Simulation summary

N12 predicts that the (11-20) surface of ordered Cd0.8Hg0.2S0.8Se0.2 [R3m] (4.2-Å-thick slab) (remark: doubtful: it includes the strain energy of another functional's geometry) has a surface energy σ of 0.20 J/m2.

HSE06 predicts that a random solid solution of Mg0.633Zn0.367SiAs2 [I-42d] has a calculated band-gap energy of 1.82 eV.

r2SCAN+U and HSE06 predicts that NaCr3O8 [C2/m] has an optical permittivity ε_opt of 3.90, an ionic part of the relative permittivity of 3.64, an index of refraction of 1.97, a n_max − n_min of 0.251, a sub-gap reflectivity R of 0.107 and a clamped-ion polarisability of 18.4 Å³ per formula unit.

r²SCAN gives Rb2RaTa2O7 [I4/mmm] a minimum Ta–O interatomic distance of 1.84 Å, a minimum Ra–O interatomic distance of 2.86 Å and a minimum Rb–O interatomic distance of 2.89 Å.

HSE06 + spin-orbit coupling gives HfZr2Pd4As4 [Pm] a Seebeck coefficient along the most conductive principal axis at 300 K without doping of -4 μV K⁻¹, a Seebeck coefficient along the most conductive principal axis at 600 K without doping of 0 μV K⁻¹, a Seebeck coefficient along the most conductive principal axis at 900 K without doping of 10 μV K⁻¹, an intrinsic Seebeck coefficient along the second most conductive axis at 300 K of -2 μV K⁻¹, an intrinsic Seebeck coefficient along the second most conductive axis at 600 K of -2 μV K⁻¹ and an intrinsic Seebeck coefficient along the second most conductive axis at 900 K of -5 μV K⁻¹.

r2SCAN shifted to the HSE06 gap gives CaCuO2 [P21/c] a n_∞ of 2.15, an optical permittivity ε_opt of 4.64, a n(589 nm) of 2.28, an optical anisotropy Δn in the long-wavelength limit of 0.402, a Δn at 589 nm of 0.545 and a constringence of 11.

r²SCAN gives Y3O4Cl [Cmcm] a bulk elastic modulus of 111 GPa.

HSE06 predicts that SrZnGaGe2 [I-4m2] has a ΔH_f of -0.31 eV per atom.

r2SCAN and PBEsol+U predicts that Zn2AlCr3Se8 [R-3m] has a static dielectric constant of 13.9.

PET-OMat-S (machine-learned potential) gives PbHg2S2Se [Cmc21] a frequency of the lowest Γ-point optical mode (negative values denote imaginary frequencies) of 22.82 cm^-1.

r²SCAN gives Ti3CrAl2 [Cmmm] a Ti 3d projected DOS at the Fermi level (states/eV per Ti atom) of 0.46, a Cr 3d projected DOS at the Fermi level (states/eV per Cr atom) of 0.13 and an Al 3p projected DOS at the Fermi level (states/eV per Al atom) of 0.042.

r2SCAN+rVV10 predicts that K2InNpBr8 [P2/m] has an energy above the convex hull of 93 meV/atom, an atomisation energy per atom of 3.35 eV per atom, a ρ of 4.17 g cm⁻³ and a formation energy with SOC of -1.553 eV per atom.

MACE-MPA-0 (machine-learned potential) gives the (100) surface of Ir2Co [C2/m] (4.7-Å-thick slab) a surface energy σ of 2.91 J/m2.

LDA predicts that Sc4BiS2 [Pnma] has a ΔH_f of -1.48 eV per atom.

r²SCAN gives Zr5Rh4Cu [P4/mmm] a bulk elastic modulus of 164 GPa.

r²SCAN predicts that Ba2AuZn2 [C2/m] has an elastic constant C11 of 39.3 GPa, an elastic constant C12 of 24.9 GPa, an elastic constant C13 of 19.5 GPa, an elastic constant C22 of 41.6 GPa, an elastic constant C23 of 29.9 GPa and an elastic constant C33 of 40.4 GPa.

r²SCAN predicts that Ca2Rh5ZnB2 [P4/mbm] has a Ca 3d projected DOS at the Fermi level (states/eV per Ca atom) of 0.12, a Rh 4d projected DOS at the Fermi level (states/eV per Rh atom) of 0.37, a Zn 3d projected DOS at the Fermi level (states/eV per Zn atom) of 0.017 and a B 2p projected DOS at the Fermi level (states/eV per B atom) of 0.21.

In the lab, unstrained Mn3Ga (tetragonal D0_22, I4/mmm) shows a = 3.912, c = 7.097 Å (300 K, X-ray diffraction). In the lab, unstrained Mn3Ga (tetragonal, I4/mmm) shows a density of 7184 kg/m³ (300 K, from X-ray cell). r²SCAN predicts that D022-Mn3Ga (-1% [001] uniaxial strain) has a length of lattice vector a of 3.828 Å, a cell parameter along the c axis of 7.239 Å, a ρ of 7.343 g cm⁻³, an avg. NN distance r_NN of 2.634 Å, a shortest Ga–neighbor distance in the first coordination shell of 2.634 Å and a longest Ga–neighbour distance in the first coordination sphere of 2.707 Å.

OFR2 predicts that BaCoRhP2 [I-4m2] has a density of states N(E) averaged over approximately E_F ± 0.4 eV of 0.743 states/eV per atom.

r2SCAN + spin-orbit coupling gives Ti4Nb3Sn [P4/mmm] a magneto-crystalline anisotropy energy density K_MCA of -0.26 MJ/m³ and a magnetocrystalline energy of -0.057 meV per magnetic atom.

r2SCAN+rVV10 gives cubic NbN(100) deposited on orthorhombic TiSi(210) a W_sep of 1.86 J/m2, a minimum distance across the interface d_min of 1.91 Å and a work function difference (NbN minus TiSi) of -1.28 eV.

r²SCAN predicts that Ba3PdSn2O9 [P-3m1] (for T = 300 K) has a size of cubic forces relative to harmonic forces in per cent for classical thermal motion of 17, a 100 × τ_4ph⁻¹/τ_total⁻¹ for heat-carrying modes of 19 and a tunnelling contribution as a percentage of thermal conductivity of 24.

When unstrained Bi4Ge3O12 (eulytite, I-43d) is measured, the band gap is 4.1 eV (298 K, approximate). PBEsol+D3(BJ) predicts that Bi4Ge3O12 (bismuth germanate) [I4/mmm] (+4.5% [110] uniaxial strain) has a calculated band-gap energy of 0.67 eV.

r2SCAN+U+rVV10 gives Na2Ni(C5O5)2·6H2O [P-1] an elastic constant C44 of 18.7 GPa, an elastic constant C55 of 7.0 GPa, an elastic constant C66 of 5.8 GPa, an elastic constant C14 of 2.3 GPa, an elastic constant C15 of 1.1 GPa and an elastic constant C16 of 1.4 GPa.

r²SCAN predicts that Mg2ZnS3 [Cc] (remark: signs depend on the cell's orientation) has a NLO coefficient d33 of -4.07 pm/V, a NLO coefficient d12 of -2.64 pm/V, a NLO coefficient d11 of 2.54 pm/V, a NLO coefficient d32 of 1.95 pm/V, a NLO coefficient d31 of 1.66 pm/V and a NLO coefficient d13 of -0.02 pm/V.

r2SCAN+rVV10 predicts that PbBi2Se2S2 [R-3m] has an average Pb Bader charge of 1.05 e, an average Bi Bader charge of 1.17 e, an average Se Bader charge of -0.66 e and an average S Bader charge of -1.04 e.

SG4 predicts that ordered Ba0.5Ca0.5Se [P63/mmc] has a calculated E_g^dir of 2.341 eV.

PBEsol gives CsMgIrCl6 [P312] (remark: without LO-TO splitting) a maximum zone-center phonon frequency (no LO-TO splitting) of 330 cm^-1.

r2SCAN+U gives Mn3Si3O10 [C2/c] a minimum Si–O interatomic distance of 1.61 Å and a minimum Mn–O interatomic distance of 1.83 Å.

DD-r2SCANH predicts that K2CaCdSb2 [P-4m2] (-1.2% [100] uniaxial strain) has a calculated band-gap energy of 1.65 eV.

PET-MAD-S 1.6 (machine-learned potential) gives In7P5Sb2 [R3m] an elastic stiffness c44 of 23.60 GPa, an isotropic Poisson ratio (VRH) of 0.301, an empirical Vickers hardness estimate of 3.934 GPa, a speed of sound (longitudinal, polycrystalline) of 4.252 km/s, a transverse sound velocity v_t of the polycrystalline aggregate of 2.267 km/s and a θ_D from the mean sound velocity of 247.9 K.

MACE-MPA-0 (machine-learned potential) predicts that Rh2Pd2SbAs [P4mm] (remark: without LO-TO splitting) has a maximum zone-center phonon frequency (no LO-TO splitting) of 254 cm^-1.